Compound; Space group; System; Functional; Remark; Result; measured
KSrAsO4·8H2O; I41md; -; DFT-r2SCAN; -; "highest phonon frequency 3589 cm-1; highest longitudinal phonon frequency at gamma 3547 cm-1; mean phonon frequency 1047 cm-1; Debye temperature of the mean phonon frequency 2008 K; widest phonon gap 1519 cm-1; zero point energy 194.6 meV/atom"; -
TaNiGa; F-43m; (001) plane strained biaxially by +2%, remaining dimensions unchanged; optB88-vdW; -; lowest optical phonon at the zone centre (negative if imaginary) 174.6 cm⁻¹; -
La3BeInS7; P63; -; DFT-r2SCAN; -; "mean phonon frequency (La) 101 cm-1; mean phonon frequency (Be) 438 cm-1; mean phonon frequency (In) 128 cm-1; mean phonon frequency (S) 220 cm-1"; -
Ca4Zn2Ga; R-3m; -; DFT-r2SCAN; -; "reflectance (450 nm) 56 %; reflectance (550 nm) 58 %; reflectance (633 nm) 68 %; reflectance (650 nm) 71 %"; -
Ti2PtAl; P4/mmm; -; DFT-r2SCAN; -; "elastic constant (C11) 189 GPa; elastic constant (C12) 160 GPa; elastic constant (C13) 121 GPa; elastic constant (C33) 256 GPa; elastic constant (C44) 101 GPa; elastic constant (C66) 90.2 GPa"; -
CdBeTe2; I-42d; -; r2SCAN+rVV10; -; "shear modulus 24.3 GPa; Young's modulus 63.0 GPa; Poisson ratio 0.29; density 5.63 g/cm³; hydrostatic bulk modulus 50.7 GPa; universal anisotropy index 0.59"; -
MgIn2S4; Fd-3m; holes; r2SCAN + spin-orbit coupling; -; "Seebeck coefficient at 600 K (doping 1e+18 per cm³) 834 μV/K; Seebeck coefficient at 600 K (doping 1e+19 per cm³) 636 μV/K; Seebeck coefficient at 600 K (doping 1e+20 per cm³) 437 μV/K; Seebeck coefficient at 600 K (doping 1e+21 per cm³) 240 μV/K"; -
GeBi2Te4; R-3m; -3.6% uniaxial deformation along [11-20], cell otherwise fixed; DFT (LDA); -; "energy relative to the unstrained cell 12.17 meV/atom; uniaxial stress, positive in tension -3.603 GPa"; -
Y2Sc2Se3S; Pm; -; PET-OMat-S (machine-learned potential); -; lowest optical phonon at the zone centre (negative if imaginary) 95.48 cm⁻¹; -
LaAgZn3; Cmcm; -; DFT-r2SCAN; -; "width of hyperbolic range 0.00 eV; mean interband ε2 from 800 to 2500 nm 44"; -
antifluorite magnesium silicide; -; -; DD-RSH-CAM; -; calculated band gap by DD-RSH-CAM 0.54 eV; band gap = 0.77 eV (extrapolated to 0 K)
Ag2HgSiTe4; I-42m; holes in the valence band; r2SCAN + spin-orbit coupling; The undoped crystal's own electrons and holes change the coefficient by 10 μV/K or more up to 10¹⁸ per cm³ at 300 K, up to 10¹⁹ at 600 K and up to 10²⁰ at 900 K, and the second set's often at heavier doping and lower temperature too. Those values, of which some even have their sign reversed, hang on the gap, and on giving electrons and holes the same relaxation time. r2SCAN usually makes a gap too narrow. HSE06 gives these bands a gap of 0.48 eV; "Seebeck coefficient at 600 K (doping 1e+18 per cm³) -105 μV/K; Seebeck coefficient at 600 K (doping 1e+19 per cm³) 157 μV/K; Seebeck coefficient at 600 K (doping 1e+20 per cm³) 184 μV/K; Seebeck coefficient at 600 K (doping 1e+21 per cm³) 88 μV/K"; -
V3Au2; I4/mmm; -; DFT-PBEsol; -; "elastic constant C33 226.7 GPa; elastic constant C44 63.96 GPa; Poisson's ratio (Hill average) 0.372; longitudinal speed of sound in a polycrystal 4.615 km/s; transverse speed of sound in a polycrystal 2.084 km/s; elastic Debye temperature 286.7 K"; -
PbGe7; P-43m; (211) surface plane; DFT (LDA); -; surface energy 0.87 J/m2; -
Fe2Pd3CuAl6; P4/mmm; -; DFT-r2SCAN; -; bulk modulus 150 GPa; -
MgAgGa3; P21/m; -; DFT-r2SCAN; -; "width of hyperbolic range 0.00 eV; mean interband ε2 from 800 to 2500 nm 73"; -
Mg3RhSn2; Immm; -; DFT-r2SCAN; -; "unscreened plasma energy of free electrons 5.33 eV; least unscreened plasma energy over polarisations 3.35 eV; lowest plasmon 13.52 eV; plasmonic quality −ε1/ε2 at 633 nm 0.16; sunlight absorbed by an opaque piece 40 %; daylight through a 10 nm film 33 %"; -
BiAlIrO6; P-31c; -; DFT-r2SCAN; -; "mean Bader basin volume (Bi) 17.2 Å³; mean Bader basin volume (Al) 3.2 Å³; mean Bader basin volume (Ir) 10.7 Å³; mean Bader basin volume (O) 13.0 Å³"; -
Mn2TiGa; Fm-3m; -; DFT-r2SCAN; -; volume 14.2 Å³/atom; -
Tl2CaMnI6; R3; -; r2SCAN+U+rVV10; -; "energy above hull 61 meV/atom; density 5.33 g/cm³; formation energy with spin-orbit coupling -0.998 eV/atom"; -
ZrTi3S8; R-3m; -; DFT-HSE06; -; calculated smallest direct gap 0.415 eV; -
C16H6Cl2N4; P21/c; pressurized to 2 GPa; HSE06+D3(BJ); -; calculated band gap 2.07 eV; -
CsAlSi; P63/mmc; -; DFT-PBEsol; -; bulk modulus 32 GPa; -
FeNiPd14; Amm2; -; r2SCAN + spin-orbit coupling; -; "magnetic hardness parameter 1.23; bound on the energy product 42 kJ/m³; spin magnetisation 0.46 T"; -
BaMnSnSb; Cmcm; -; DFT-r2SCAN; -; lowest optical phonon at the zone centre (negative if imaginary) 44.98 cm⁻¹; -
Hf2CN; R-3m; B at an interstitial site; DFT-r2SCAN; -; change of the cell's net moment with one B atom added 0.00 μB; -
NaTl2MoF6; Fm-3m; -; r2SCAN+U; -; "energy above hull 0.0 meV/atom; density 6.67 g/cm³; formation energy with spin-orbit coupling -2.521 eV/atom"; density = 6.45 g/cm³ (elpasolite, powder)
Sn2Si3C4Ge; Imm2; -; DFT (LDA); doubtful: it includes the strain energy of another functional's geometry; formation energy 0.38 eV/atom; -
Sr4Hf3O10; I4/mmm; Sr 3d5/2 core level; DFT-HSE06; -; binding energy from the valence band top 130.36 eV; -
SrPbWMoO8; I-4; -; DFT-PBEsol; -; bulk modulus 73 GPa; -
Y4IrIn3; P4/mmm; -; DFT-r2SCAN; -; "states at the Fermi level per eV per atom of its element (Y 4d) 0.46; states at the Fermi level per eV per atom of its element (Ir 5d) 0.74; states at the Fermi level per eV per atom of its element (In 5s) 0.040; states at the Fermi level per eV per atom of its element (In 5p) 0.25"; -
Sr2HgOsO6; R3; -; DFT-r2SCAN; -; formation energy -1.81 eV/atom; -